DFT results

orthorhombic trirubidium phosphate (Rb3PO4) in Pnma, No. 62 was studied in DFT (r2SCAN), where its phosphorus electric field gradient (Vzz) equals -0.43 ×10²¹ V/m² and its ηQ(P) equals 0.98.

Within r²SCAN+U, monoclinic strontium nickel fluoride (SrNi2F8) in C2, No. 5 is found to have a strontium electric field gradient (Vzz) of -2.81 ×10²¹ V/m², a ηQ(Sr) of 0.85, a size of the Sr NMR quadrupolar coupling CQ of 20.7 MHz, a highest zero-field quadrupole resonance frequency of the Sr nuclei of 3.24 MHz, a nickel electric field gradient (Vzz) of -6.24 ×10²¹ V/m² and a ηQ(Ni) of 0.49.

Within HISS+SOC, Mg2CuGaSe4 in I-42m (+2.4% uniaxial strain along [110], other dimensions held) is found to have a theoretical VBM–CBM gap of 2.51 eV.

monazite-type CeVO4 in P21/c was studied in r²SCAN+U, where its theoretical smallest valence-to-conduction band separation at the same k-point equals 0.78 eV. Measurements on CeVO4 (I41/amd) find a band gap of 1.8 eV (powder, diffuse reflectance).

Within DFT (r2SCAN), MgCd2Sc6In3 in C2/m is found to have a mean density of states in a window of roughly ±0.4 eV centred on EF of 0.726 states/eV per atom, a GH of 34.59 GPa, a Young's modulus (Voigt–Reuss–Hill average) of 89.23 GPa, a ν (Hill average) of 0.290, a longitudinal acoustic velocity (polycrystalline average) of 4.659 km s⁻¹ and a vt (polycrystal) of 2.535 km s⁻¹.

Te on Al's site in amorphous AlN was studied in hybrid DFT (HSE06) (remark: this method missed its lab check in oxides; a learned potential made the glass; only 3 of 6 sites gave a value), where its standard deviation of the site distribution of vertical levels for the +1 to +2 transition, referenced to the valence band top equals 0.35 eV.

tetragonal barium magnesium germanide (BaMg6Ge2) in P4/mmm, No. 123 was studied in DFT (r2SCAN), where its volume per atom equals 23.9 Å3/atom.

tetragonal yttrium tantalum platinum silicide (Y2TaPt3Si4) in P-4m2, No. 115 was studied in DFT (r2SCAN), where its occupation n_4d per Y atom equals 2.1, its normalized first moment of the occupied Y 4d projected density of states about EF equals -3.02 eV, its occupation n_5d per Ta atom equals 4.1, its normalized first moment of the occupied Ta 5d projected density of states about EF equals -2.58 eV, its occupation n_5d per Pt atom equals 8.9 and its normalized first moment of the occupied Pt 5d projected density of states about EF equals -4.74 eV.